Crystal & Symmetry & Case & measured & Theory & Remark & Result \\
\hline
SmHS & P6_3/mmc & - & - & r2SCANh & 4f levels left out & calculated least direct gap 3.00 eV \\
C8H12Br2N5ORe & P-1 & - & - & r2SCAN+rVV10 shifted to the HSE06 gap & - & refractive index at 589 nm (at 21° from b) 1.83; refractive index at 589 nm (at 37° from a) 1.95; refractive index at 589 nm (at 24° from c) 2.05 \\
UO3 & Cmcm & - & UO3 (P21): band gap 2.17 eV (experimental value quoted from Idriss) & HSE06 & - & calculated least direct gap 3.66 eV \\
In2Sc3P3N2 & C2/m & - & - & optB86b-vdW & doubtful: it includes the strain energy of another functional's geometry & formation energy -0.83 eV per atom \\
Ca2Rh2Zn & Immm & - & - & r2SCAN & - & resistivity times mean free path along worst axis 28.1 ×10⁻¹⁶ Ω m² \\
wurtzite-derived BeSiN2 & - & - & - & r2SCAN & - & mean linear thermal expansion at 300 K 3.5 ppm/K; mean linear thermal expansion from 300 to 1000 K 5.9 ppm/K; fully quasi harmonic thermal expansion at 300 K 3.6 ppm/K; mean Gruneisen parameter at 300 K 0.96; thermal pressure at 300 K 2.4 MPa/K; zero point swelling 1.06 % of volume \\
PdIrTe4 & P2/m & - & - & r2SCAN+rVV10 & - & colour CIELAB (L*) 81; colour CIELAB (a*) -2; colour CIELAB (b*) 5; colour CIELAB (C*) 6 \\
La2CuZnAs2O2 & P-4m2 & - & - & r2SCAN & - & shear modulus 39.5 GPa; Young's modulus 101 GPa; Poisson ratio 0.28; density 6.57 g/cm³; hydrostatic bulk modulus 74.0 GPa; universal anisotropy index 0.61 \\
Tb2Ti2O5S2 & I4/mmm & oxygen vacancy, site 8g at 0 0.5 0.1, in the growth that favours it most & - & r2SCAN with HSE06 band edges & further charges may be stable & formation energy with Fermi level at valence band top (charge +2) -1.47 eV; formation energy with Fermi level at valence band top (charge 0) 1.54 eV \\
Rb3K4AgCl8 & C2/m & - & - & r2SCAN+rVV10 & - & electron effective mass 0.51 electron masses \\
Ta2NbAu2 & I4/mmm & - & - & r2SCAN & - & reflectance (450 nm) 55 %; reflectance (550 nm) 51 %; reflectance (633 nm) 51 %; reflectance (650 nm) 51 % \\
Rb2TaI2Br4 & Fmmm & - & - & r2SCAN+rVV10 & - & band centre from the valence band top (filled shells, Br 4p) -3.60 eV \\
a-HfO2–ZrO2–Ta2O5 (81.9 mol% HfO2, 14.5 mol% ZrO2, 3.6 mol% Ta2O5) & - & - & - & r2SCAN+rVV10 & a learned potential made the glass & density 8.911 g/cm³; Young's modulus 148.403 GPa; mean coordination of the cations 6.503; mean bond length 2.108 Å; formation energy -3.666 eV/atom \\
KV4O10 & Cmcm & - & - & r2SCANh & in its own antiferromagnetic order & magnetic moment 0.00 μB per atom \\
NaLiBa2Cl6 & P2_1/c & - & - & r2SCAN+rVV10 & - & mean Bader charge (Na) 0.87 e; mean Bader charge (Li) 0.91 e; mean Bader charge (Ba) 1.62 e; mean Bader charge (Cl) -0.84 e \\
BaPd2Al2(103) surface & P4/nmm & - & - & r2SCAN & - & work function 3.25 eV \\
Tl2GaGeAs3O12 & P2_13 & temperature: 300 & - & Boltzmann equation in PET-MAD, on a structure that the potential relaxed and DFT didn't & - & mean width of the phonons, as a share of their frequency, at 300 K by the Boltzmann equation in a learned potential 36.18 % \\
Ho5NiSb2 & Pnma & - & - & r2SCAN+rVV10 & 4f levels left out & calculated band gap 0.00 eV \\
ScZrSe2 & Imm2 & - & - & r2SCAN & - & site moments (Sc) 0.18 μB; site moments (Zr) 0.18 μB \\
Ni3GeSe2S2 & C2 & - & - & r2SCAN & - & mean phonon frequency (Ni) 160 cm-1; mean phonon frequency (Ge) 181 cm-1; mean phonon frequency (Se) 161 cm-1; mean phonon frequency (S) 275 cm-1 \\
Sr2Cu4InSn3 & P-4m2 & 119Sn Mössbauer spectrum & - & r2SCAN & - & mean isomer shift against CaSnO3 or SnO2 1.87 mm/s \\
CsYMnSe3 & Cmcm & - & - & r2SCAN+rVV10 & - & magnetic moment 0.00 μB per atom \\
CdZnSeS & P3m1 & - & - & r2SCAN & - & mean on site force constant (Cd) 99 N/m; mean on site force constant (Zn) 93 N/m; mean on site force constant (Se) 124 N/m; mean on site force constant (S) 138 N/m \\
LaPdSb2(001) surface & P4/nmm & terminated by La over Sb & - & r2SCAN+rVV10 & - & work function 2.61 eV \\
Ti2AlB6 & P6/mmm & - & - & r2SCAN & - & shear modulus 191 GPa; Young's modulus 451 GPa; Poisson ratio 0.18; density 4.07 g/cm³; hydrostatic bulk modulus 230 GPa; universal anisotropy index 1.1 \\
Cd3PI2Cl & Pm & - & - & r2SCAN+rVV10 & - & field gradient Vzz (P) 1.31 ×10²¹ V/m²; field gradient's asymmetry (P) 0.58; field gradient Vzz (Cl) -9.16 ×10²¹ V/m²; field gradient's asymmetry (Cl) 0.24; quadrupole coupling size (Cl) 18.1 MHz; highest NQR line (Cl) 9.13 MHz \\
Fr3Cs3H2F4 & C2/m & - & - & PBEsol & - & lowest optical phonon at the zone centre (negative if imaginary) 29.43 cm⁻¹; mean electronic relative permittivity 2.808; long-wavelength refractive index (mean over directions) 1.676 \\
ordered In0.75Al0.25N & Cm & - & - & HSE06 with spin–orbit coupling & - & undoped Seebeck coefficient (900 K) -647 μV/K \\
NiPtAu2 & R3m & - & - & r2SCAN & - & sizes of spin moments (with spin-orbit coupling, Ni) 1.04 μB; sizes of spin moments (with spin-orbit coupling, Pt) 0.26 μB \\
Co13Ga3 & Amm2 & - & - & r2SCAN & - & elastic constant (C11) 246 GPa; elastic constant (C12) 165 GPa; elastic constant (C13) 144 GPa; elastic constant (C22) 225 GPa; elastic constant (C23) 172 GPa; elastic constant (C33) 236 GPa \\
BaNiPdAs2 & I-4m2 & - & - & r2SCAN & - & resistivity times mean free path along worst axis 36.2 ×10⁻¹⁶ Ω m² \\
BaPd5Al2 & Immm & - & - & r2SCAN & - & formation energy -0.71 eV per atom \\